First-principles data

Se₂Y₃ (R-3c) was studied in PBEsol, where its frequency of the lowest Γ-point optical mode (negative values denote imaginary frequencies) equals 50.56 cm⁻¹.
Within r2SCAN, K₂ZnCl₄ (dipotassium tetrachlorozincate) (Pna2₁) is found to have a Kurtz–Perry effective second-harmonic generation coefficient dKP of 0.02 pm/V, a largest nonlinear optical coefficient d with fundamental and second harmonic polarised in the same direction of 0.03 pm/V and a Miller coefficient of 0.004 pm/V.
Within r2SCAN, AgAlSTe (C2) (C2-type ordering) (remark: doubtful) is found to have a hole effective mass (harmonic mean over directions) of 0.669 m0.
Sc6Mn2Zn (Immm) was studied in r2SCAN, where its Sc 3d partial density of states at the Fermi level per eV per Sc atom equals 0.90, its Mn 3d partial density of states at the Fermi level per eV per Mn atom equals 0.58 and its Zn 3d partial density of states at the Fermi level per eV per Zn atom equals 0.016.
Within HSE06, CdAg3 (P-6m2) is found to have a volume per atom of 19 Å³ per atom.
Within r2SCAN, AuRh₃Sc₄ (Pmmm) is found to have a ΔEf of -1.0 eV/atom.
CaO₆W₂ (C2/m) was studied in r2SCAN+U (remark: One compound that might be among its lowest competing phases, W8O21 (from the Materials Project, space group Pbam, with 116 atoms in its primitive cell), went uncalculated, so the energy above the hull may be too low), where its E_hull equals 84 meV atom⁻¹.
Within r2SCAN, the (121) surface of HfMo2N4 (Pnnm) is found to have an E_vac − EF of 4.2 eV.
FeHfRh₂ (P4/mmm) was studied in HSE06 (remark: not the ground state), where its net magnetic moment μ equals 0.9 μ_B/atom.
Within HSE06, Lu2NbVO8 (I-4m2) is found to have a computed direct gap Eg,dir of 5.050 eV.
Within r2SCAN, GaTmZn (P6₃/mmc) is found to have a bare intraband plasma frequency ħω_p of 4.25 eV, a minimum unscreened plasma energy over polarizations of 2.94 eV, a lowest plasmon frequency of 14.29 eV, a negative of the ratio of the real to the imaginary part of the permittivity at 633 nm of 0.47, a solar absorptance of an opaque sample of 42 % and a T_vis of a 10 nm film of 38 %.
Within r2SCAN+rVV10, BaGeSe3 (P21/c) is found to have an effective mass of conduction electrons along a direction inclined 4° to the reciprocal lattice vector a* of 0.38 m0, a me* (4° from [001]) of 0.84 m0 and an electron effective mass along the b axis of 4.1 m0.
Within r2SCAN, against HSE06's band edges, interstitial S in BaSr2O3 (P-3m1) is found to have a depth of the donor charge transition level from the CBM of 2.66 eV, an acceptor transition level relative to the valence band maximum of 2.93 eV and a deepest defect level measured from the nearest band edge of 1.49 eV.
Within r2SCAN, CaMg₆Zr (P-6m2) is found to have a mean Ca Bader volume of 16.2 Å^3, a mean Mg Bader volume of 17.3 Å^3 and a mean Zr Bader volume of 71.0 Å^3.
Within r2SCAN, Au₄Ga₃GeLa₂ (P-4m2) is found to have a real relative permittivity (n² − k²) at 633 nm of -7.1 and an imaginary part of the dielectric function at 633 nm of 20.
Within r2SCAN, Mg₆MnS₈ (Fm-3m) is found to have a ρ_calc of 2.76 g/cm³, an energy relative to the most stable decomposition products of 14 meV atom⁻¹ and an E_coh per atom of 3.96 eV/atom.
F₆GeW (R-3) was studied in r2SCAN+U and HSE06, where its strongest IR peak position equals 417 cm⁻¹, its IR intensity of the most intense mode equals 1310 km/mol, its total IR intensity equals 3974 km/mol and its highest infrared-active longitudinal optical mode frequency equals 601 cm⁻¹.
PdRb₂Sb₂ (Cmcm) was studied in r2SCAN+rVV10, where its me* along a equals 0.29 m0, its effective mass of electrons along the crystallographic c axis equals 1.4 m0 and its electron effective mass along the b axis equals 3.3 m0.
The point defect C_N in Al₃N₄Y (Cm) (at (0.57, 0, 0.27) on Wyckoff site 2a, growth optimized to form this defect) was studied in r2SCAN with HSE06 band edges, where its formation energy (charge +3, Fermi level at VBM) equals -2.70 eV, its formation energy (charge +2, Fermi level at VBM) equals -1.50 eV, its formation energy (charge 0, Fermi level at VBM) equals 1.92 eV and its formation energy (charge -1, Fermi level at VBM) equals 4.18 eV.
Within r2SCAN, Ag₂HgS₂Se₂Si (C2) is found to have a bulk modulus of elasticity of 48.2 GPa.
Within RPA@r2SCAN, AuInNb (P6₃/mmc) is found to have a ΔEf of -0.1 eV/atom.
CsNa₂PSe₄ (I-42m) was studied in r2SCAN+rVV10, where its basal-plane hole effective mass equals 2.2 m0 and its hole effective mass along the c axis equals 2.0 m0.
Sr vacancy in Sr2InNbO6 (P21/c) was studied in r2SCAN with HSE06 band edges, where its (+1/+2) thermodynamic transition level below the conduction band edge equals 4.43 eV, its (-2/-1) thermodynamic transition level above the valence band edge equals 1.29 eV and its (-2/-1) thermodynamic transition level below the conduction band edge equals 3.98 eV.
CuGa₂LaPt (P4/nmm) was studied in r2SCAN, where its electronic density of states at the Fermi level N(EF) equals 0.54 per eV per atom.